Calculated properties

Task: estimate the r²SCAN shifted to the HSE06 gap result for tetragonal Ce1 La1 Mn2 O2 Sb2 (space group P4mm).
Answer: calculated onset above band gap 0.32 eV, onset of direct absorption at 10 per μm 2.22 eV, direct absorption at 589 nm 2.4 per μm and efficiency of an ideal solar cell 0.5 μm thick by direct absorption 21.7 %

Task: estimate the r2SCAN result for LiReO4 (space group P-1).
Answer: elastic constant (C11) 64.6 GPa, elastic constant (C12) 25.5 GPa, elastic constant (C13) 15.8 GPa, elastic constant (C22) 52.9 GPa, elastic constant (C23) 15.0 GPa and elastic constant (C33) 44.2 GPa

Task: estimate the r²SCAN+rVV10 with HSE06 band edges result for the Ba2BiSbO6 (10-11) (R-3)/AlP (110) (F-43m) interface.
Answer: valence offset (film less substrate) 0.32 eV

Q: What does r²SCAN and PBEsol+U give for CuAl2Cr3Se8 (space group R3m)?
A: The highest polar longitudinal frequency is 371 cm-1.

Task: estimate the r²SCAN+U result for CuZnF4 (space group C2/c).
Answer: electrons per atom (filled shells, Cu 3d) 9.1, band centre from the valence band top (filled shells, Cu 3d) -2.49 eV, electrons per atom (filled shells, Zn 3d) 10, band centre from the valence band top (filled shells, Zn 3d) -2.98 eV, electrons per atom (filled shells, F 2p) 5.7 and band centre from the valence band top (filled shells, F 2p) -2.74 eV

Q: What does r²SCAN with HSE06 band edges give for substitutional Zr on the Sc site (Zr_Sc) in orthorhombic S4 Sc2 Sr1 (space group Pnma) (4c site (0.08, 0.25, 0.9), most favorable growth conditions for this defect) (remark: further charges may be stable)?
A: The formation energy with Fermi level at valence band top (charge +1) is -1.82 eV and the formation energy with Fermi level at valence band top (charge -1) is 3.11 eV.

Task: estimate the r2SCAN result for cubic platinic oxide (PtO2) (space group Pa-3) (-2.4% (111) biaxial strain).
Answer: energy relative to the unstrained cell 22.82 meV/atom and mean in-plane stress, positive in tension -15.58 GPa

Task: estimate the r²SCAN+rVV10 result for NbP (001) (I4_1md) deposited on BiOF (001) (P4/nmm).
Answer: shortest distance across 2.06 Å

Task: estimate the r2SCAN result for orthorhombic Hf6 Ir1 Rh5 (space group Immm).
Answer: plasma frequency 4.65 eV, rms Fermi velocity 4.41 ×10⁵ m/s, resistivity times mean free path 10.6 ×10⁻¹⁶ Ω m², lowest plasma frequency 4.06 eV, highest plasma frequency 5.41 eV and resistivity times mean free path along best axis 8.05 ×10⁻¹⁶ Ω m²

Task: estimate the an estimate of Ce³⁺'s light (PBEsol ΔSCF and a learned potential's force constants, scaled to measurement) result for monoclinic Gd3 I3 K1 N1 O2 (space group C2/m) (site: Gd3).
Answer: estimated energy of Ce³⁺'s 5d-4f emission 2.31 eV

Task: estimate the r2SCAN result for Ta2NiZn3 (space group P63/mmc).
Answer: net magnetic moment 0.2 μB per atom

Q: What does r²SCAN+rVV10 with HSE06 band edges give for an Au monovacancy (V_Au) in monoclinic rubidium tetrabromoaurate(III) (RbAuBr4) (space group P2_1/c) (chemical potentials set by the host's decomposition products)?
A: The formation energy with Fermi level at valence band top (charge +1) is 0.35 eV, the formation energy with Fermi level at valence band top (charge 0) is 1.75 eV, the formation energy with Fermi level at valence band top (charge -1) is 3.42 eV and the formation energy with Fermi level at valence band top (charge -2) is 6.54 eV.

Q: What does r2SCAN give for orthorhombic Cd9 La11 Ru4 (110) (space group Cmmm)?
A: The surface energy is 0.8 J/m².

Q: What does r²SCAN shifted to the HSE06 gap give for triclinic La4 O12 Zr3 (space group P1)?
A: The refractive index at 589 nm (at 57° from b) is 2.05, the refractive index at 589 nm (at 40° from c) is 2.08 and the refractive index at 589 nm (at 35° from b) is 2.09.

Q: What does HSE06 give for orthorhombic Be1 Cd3 O4 (space group Pmn2_1)?
A: The calculated least direct gap is 1.85 eV, the calculated band gap with spin-orbit coupling is 1.85 eV, the density is 6.47 g/cm³ and the energy above competing phases is 75 meV/atom.

Task: estimate the r²SCAN+rVV10 result for melt-quenched amorphous silicon calcium aluminum oxide (Si0.56Ca0.32Al0.12O1.62) (remark: a learned potential made the glass; this method failed its lab check; its conductivities tend to be low).
Answer: Allen-Feldman thermal conductivity (100 K) 0.446 W/(m K), Allen-Feldman thermal conductivity (150 K) 0.606 W/(m K), Allen-Feldman thermal conductivity (200 K) 0.712 W/(m K), Allen-Feldman thermal conductivity (250 K) 0.786 W/(m K), Allen-Feldman thermal conductivity (400 K) 0.911 W/(m K) and Allen-Feldman thermal conductivity (500 K) 0.955 W/(m K)